Calculated properties

Task: estimate the HSE06 result for Sr₂ZnPBi in P2₁/m, No. 11.
Answer: calculated band gap 0.85 eV

Task: estimate the HISS+SOC result for WVC₂ in R3̄m, No. 166 (at the lattice parameters of WTiC₂).
Answer: calculated band gap 0.00 eV

Task: estimate the HSE06 result for C₈H₅CuN₇O₂ in P1̄, No. 2.
Answer: calculated band gap 3.26 eV

Task: estimate the DD-RSH-CAM with spin-orbit coupling result for Si₂As₂H₇ in P2₁/c, No. 14.
Answer: calculated band gap 5.11 eV

Task: estimate the HSE06 result for RbMnZnH6 in P-6m2.
Answer: calculated band gap 2.12 eV

Task: estimate the B3LYP result for ZnTlAlSe₃Te in P1, No. 1 ((001) plane strained biaxially by -1.5%).
Answer: calculated band gap 1.53 eV

Task: estimate the HSE06 result for Ru₂Cu in P6₃/mmc, No. 194.
Answer: calculated band gap 0.00 eV

Task: estimate the HSE06 result for Sr6YGa(BO3)6 in R-3.
Answer: calculated band gap 6.46 eV

Q: What does r2SCAN+D3(BJ) give for fcc argon (under 6 GPa pressure)?
A: The calculated band gap is 10.39 eV.
Experiment gives Ar (solid, Fm-3m) at ambient pressure a band gap of 14.16 eV.

Task: estimate the HSE06 result for NdZnAsO in P4/nmm, No. 129 (remark: 4f levels left out).
Answer: calculated band gap 1.61 eV
As measured, it has a band gap of 1.9 eV (optical).

Q: What does HSE06 give for Ba2RhNbO6 in Fm-3m?
A: The calculated band gap is 2.83 eV.

Q: What does HSE06 give for BaGd₄Si₃O₁₃ in P6₃, No. 173?
A: The calculated band gap is 6.18 eV.

Q: What does DD-r2SCANH with spin-orbit coupling give for barium tetragermanate-type BaSi₄O₉ in P321, No. 150?
A: The calculated band gap is 8.40 eV.

Q: What does HSE06 give for Be₃Al₄As₄Te₃ in P6₃, No. 173?
A: The calculated band gap is 2.53 eV.

Task: estimate the r2SCANh result for Cd₄S₃Se in Cm, No. 8.
Answer: calculated band gap 1.94 eV

Task: estimate the HSE06 result for Cs₄NaCe₃Te₈ in R3̄m, No. 166.
Answer: calculated band gap 0.00 eV